Calculated properties

LuFrSe₂ (space group P6₃/mmc, No. 194) was studied in PET-MAD-S 1.6 (machine-learned potential), where its lowest zone-center optical phonon frequency (negative if imaginary) equals 22.27 cm^-1.
Within HSE06+SOC, conduction-band electrons in TaAlMg₂N₄ (space group Pmn2₁, No. 31) is found to have a maximum S²σ/τ at room temperature for abs(S) ≥ 100 μV/K of 4.9 ×10¹⁰ W/(m K² s).
ordered Ga₀.₅Al₀.₅BP₂ (space group Cm, No. 8) was studied in PET-OMat-S (machine-learned potential), where its Hill shear modulus equals 76.01 GPa, its Young's modulus (Voigt–Reuss–Hill average) equals 185.0 GPa, its ν_VRH equals 0.217, its empirically predicted hardness HV equals 11.48 GPa, its longitudinal sound velocity vl (polycrystalline) equals 8.146 km/s and its S-wave velocity of the polycrystalline material equals 4.898 km/s.
CsFeUSe3 (space group Cmcm) was studied in r2SCAN+rVV10, where its magnetisation μ0M equals 0.066 T and its spin polarisation at the Fermi level equals -100 %.
The (10-10) surface of Sn₃Te₂Se (space group P-3m1, No. 164) (top layer Sn (out of SnTe), then Te (out of SnTe) and SnSe) was studied in r2SCAN+rVV10, where its shift of the outer Sn atoms toward the vacuum, relative to the slab midplane equals -0.43 Å.
Within MACE-MPA-0 (machine-learned potential), Pt₆HfSc (space group P4/mmm, No. 123) is found to have a V/N of 16.3 Å3/atom.
Within r2SCAN, a self-localized hole in W₂CuBiO₈ (space group P-1, No. 2) (remark: no self-trapped carrier was found) is found to have a polaron stabilization energy of 0.00 eV.
Holes in SrSn3Te4 (space group P4/mmm) was studied in r2SCAN+SOC (remark: The undoped crystal's own electrons and holes change the coefficient by 10 μV/K or more up to 10¹⁸ per cm³ at 600 K and up to 10¹⁹ at 900 K, and the second set's often at heavier doping and lower temperature too. Those values hang on the gap, and on giving electrons and holes the same relaxation time. r2SCAN usually makes a gap too narrow. HSE06 gives these bands a gap of 0.29 eV), where its thermopower S with 1e+18 carriers/cm³ at 600 K equals 196 μV K⁻¹, its thermopower S with 1e+19 carriers/cm³ at 600 K equals 259 μV K⁻¹, its thermopower S with 1e+20 carriers/cm³ at 600 K equals 128 μV K⁻¹ and its thermopower S with 1e+21 carriers/cm³ at 600 K equals 57 μV K⁻¹.
YZn3Mn4O12 (space group Im-3) was studied in HSE06, where its computed Eg equals 0.00 eV.
A Fe dopant on an In site in a-In₀.₁₄₂₉Ga₀.₁₄₂₉Zn₀.₁₄₂₉O₀.₅₇₁₄ was studied in HSE06 (remark: this method missed its lab check; a learned potential made the glass), where its σ of the vertical level E − EV over sites, q = +1 → 0 equals 0.27 eV and its σ of the vertical level E − EV over sites, q = -1 → 0 equals 0.17 eV.
Within r2SCAN, CsZr₂As₃O₁₂ (space group R-3c, No. 167) is found to have an rms thermal displacement of Cs atoms parallel to c at 298 K of 0.090 Å, an rms thermal displacement of Cs atoms normal to the c axis at 298 K of 0.207 Å, an rms thermal displacement of Zr atoms parallel to c at 298 K of 0.064 Å, an rms thermal displacement of Zr atoms normal to the c axis at 298 K of 0.075 Å, an rms thermal displacement of As atoms parallel to c at 298 K of 0.072 Å and an rms thermal displacement of As atoms normal to the c axis at 298 K of 0.079 Å.
cubic Laves phase Be₂Ti was studied in r2SCAN, where its Ti magnetic moment equals 0.88 μB.
Within r2SCAN+U+rVV10, nickelbischofite (NiCl₂·6H₂O) is found to have a Néel transition temperature of 4.1 K, a mean-field ordering temperature of 6.4 K, a paramagnetic Curie–Weiss temperature of -6.4 K, an energy span of the magnon dispersion of 1.7 meV, a fastest spin-wave speed of 1.3 km/s and a magnon velocity (minimum) of 0.37 km/s. As measured, it has a Néel temperature of 5.34 K (heat capacity anomaly) and a Curie-Weiss temperature of -10 K (single crystal, magnetic susceptibility).
Hf4AgCu (space group P4/mmm) was studied in SevenNet-l3i5 (machine-learned potential), where its V/N equals 19.8 Å3/atom.
a film of I4₁/amd ScPO₄(100) on P4₂/mnm TiO₂(110) was studied in r2SCAN+rVV10, where its W_sep equals 0.441 J m⁻², its minimum interfacial distance equals 2.10 Å and its interfacial dipole energy equals -0.429 eV.
alpha-SmB₃O₆ was studied in r2SCAN, where its hole eff. mass (2° from bc-plane normal) equals 1.2 m0, its hole effective mass mh* at 2° from [001] equals 3.6 m0 and its hole effective mass along the b axis equals 5.8 m0.
Within r2SCAN, InAuPtPd (space group Pmmm, No. 47) is found to have a shear modulus G of 61.0 GPa, a Young's modulus of elasticity of 164 GPa, a Poisson's ratio (μ) of 0.34, a ρ of 15.3 g/cm³, a bulk modulus under hydrostatic loading of 173 GPa and a universal anisotropy of 0.34.
Within HSE06, RbAs₂F₇ (space group P1, No. 1) is found to have a computed Eg of 6.47 eV.
Within MACE-MPA-0 (machine-learned potential), TaNiIr2 (space group I-4m2) is found to have a lowest zone-center optical phonon frequency (negative if imaginary) of 102.8 cm^-1.
Within rVV10, rock-salt YS (space group Fm-3m, No. 225) is found to have a second-order elastic constant C11 of 228 GPa. Measurements on it find a C11 of 250 GPa.
PtP (space group R-3m, No. 166) was studied in PBEsol, where its density of states within about 0.2 eV of the Fermi energy equals 0.547 states/eV per atom and its mean carrier speed at the Fermi energy equals 5.946 10⁵ m/s.
Pt₅Ru (space group C2/m, No. 12) was studied in HSE06, where its computed Eg equals 0.00 eV.
Ag4HgGe2S7 (space group Cc) was studied in r2SCAN, where its phonon free energy Fph(50 K) equals 31 meV/atom, its phonon free energy Fph(100 K) equals 24 meV/atom, its phonon free energy Fph(200 K) equals -1 meV/atom, its phonon free energy Fph(298 K) equals -36 meV/atom, its phonon free energy Fph(600 K) equals -186 meV/atom and its phonon free energy Fph(1000 K) equals -444 meV/atom.
PtTaS₃Se (space group Pm, No. 6) was studied in HSE06+D3(BJ), where its computed Eg equals 0.00 eV.
SrCrP₂O₈ (space group P-1, No. 2) was studied in r2SCAN+U, where its electron effective mass me* at 16° to [110] equals 18 m0 and its electron effective mass me* at 14° to [1−1−1] equals 31 m0.
Within PBEsol, Yb₄P₂O (space group I4/mmm, No. 139) is found to have a formation energy of -1.94 eV/atom.
Ru₅Mg₂GeSi₂ (space group P4/mbm, No. 127) was studied in HSE06, where its max abs(m) in Ru atomic spheres equals 0.29 μB.
Within r2SCAN, ZnAgIn₂ (space group Pm, No. 6) is found to have a lowest zone-center optical phonon frequency (negative if imaginary) of 57.41 cm^-1.
Within r2SCAN, AgNaK₂F₄ (space group P2/m, No. 10) is found to have a minimum sodium–fluorine bond distance d_min of 2.37 Å, a minimum silver–fluorine bond distance d_min of 2.47 Å and a minimum potassium–fluorine bond distance d_min of 2.57 Å.
Within LDA, NiPt₂Mg (space group P4/mmm, No. 123) (collinear AFM, moments changing sign from one (001) plane to the next) (remark: doubtful: it includes the strain energy of another functional's geometry) is found to have a ΔE relative to the ferromagnetic (FM) start of 0.01 meV per Ni atom.
Within r2SCAN+SOC, p-type transport in AlWB MAB phase (remark: The undoped crystal's own electrons and holes change the coefficient by 10 μV/K or more up to 10²¹ per cm³ at 300 K, up to 10²¹ at 600 K and up to 10²¹ at 900 K, and the second set's often at heavier doping and lower temperature too. Those values, of which some even have their sign reversed, hang on the overlap, and on giving electrons and holes the same relaxation time. r2SCAN can close a real gap. HSE06 gives these bands no gap) is found to have a thermopower S with 1e+18 carriers/cm³ at 600 K of -22 μV K⁻¹, a thermopower S with 1e+19 carriers/cm³ at 600 K of -22 μV K⁻¹, a thermopower S with 1e+20 carriers/cm³ at 600 K of -21 μV K⁻¹ and a thermopower S with 1e+21 carriers/cm³ at 600 K of -11 μV K⁻¹.
Within r2SCAN, Mo₅Ta (space group P4/mmm, No. 123) is found to have an intensity reflection coefficient at 450 nm of 59 %, an intensity reflection coefficient at 550 nm of 58 %, an intensity reflection coefficient at 633 nm of 58 % and an intensity reflection coefficient at 650 nm of 59 %.